CaAuGe [Pnma, #62] was studied in r2SCAN, where its bulk modulus equals 75 GPa.
Within r2SCAN, Ba3Zn4 [Cmcm] is found to have a bulk modulus of 22 GPa.
MgHf3S6 [C2/m] was studied in r²SCAN+rVV10, where its bulk modulus equals 80 GPa.
Within r2SCAN, NiPdGe2 [Pmc21, #26] is found to have a bulk modulus of 143 GPa.
Within EAM (force field), CoPdNi4 [Cmmm] is found to have a bulk modulus of 169 GPa.
Within r2SCAN, NbWB [Cmcm, #63] is found to have a bulk modulus of 292 GPa.
Within r²SCAN+U, huntite-type erbium iron borate [R32, #155] is found to have a bulk modulus of 184 GPa.
Within r2SCAN, ditungsten boride (W2B) [I4/mcm, #140] is found to have a bulk modulus of 348 GPa.
Within r2SCAN, Ba2InRhO6 [Fm-3m, #225] is found to have a bulk modulus of 153 GPa.
C9H6S2 [P-1, #2] was studied in r²SCAN+rVV10, where its bulk modulus equals 12 GPa.
FeCo3 [C2/m, #12] was studied in r2SCAN, where its bulk modulus equals 201 GPa.
Within r2SCAN, FrKNaBi [P-3m1, #164] (on the lattice of FrKNaSb) is found to have a bulk modulus of 13 GPa.
When K2Ca(CO3)2 (R-3m) is measured, the bulk modulus is 46.9 GPa (single crystal, 295 K, single-crystal and powder synchrotron XRD in a diamond anvil cell). Within PBE, K2Ca(CO3)2 [R-3m] is found to have a bulk modulus of 41 GPa.
BiMg2CrO6 [Cmcm, #63] was studied in r²SCAN+U, where its bulk modulus equals 87 GPa.
Within r²SCAN+U, Cu4Al7GeO16 [P2/m] is found to have a bulk modulus of 201 GPa.
Ag2CdSnSe2Te2 [Ama2, #40] was studied in PET-OMat-S (machine-learned potential), where its bulk modulus equals 36 GPa.
Within r2SCAN, CaAgPO4 [Cmcm, #63] is found to have a bulk modulus of 103 GPa.
Within r2SCAN, HfPd5Sn [P4/mmm, #123] is found to have a bulk modulus of 158 GPa.
Within r2SCAN, Pd5InAs [P4/mmm, #123] is found to have a bulk modulus of 160 GPa.
Within r2SCAN, Hf4CuAu [P4/mmm] is found to have a bulk modulus of 133 GPa.
Within r²SCAN+rVV10, Hg3AsSe4Br [P63mc, #186] is found to have a bulk modulus of 31 GPa.
Mn2Rh3Si [Cmmm] was studied in r2SCAN, where its bulk modulus equals 199 GPa.
Within r2SCAN, Sc4AgS2 [Cmcm, #63] is found to have a bulk modulus of 90 GPa.
CrRu8 [I4/mmm] was studied in r2SCAN, where its bulk modulus equals 325 GPa.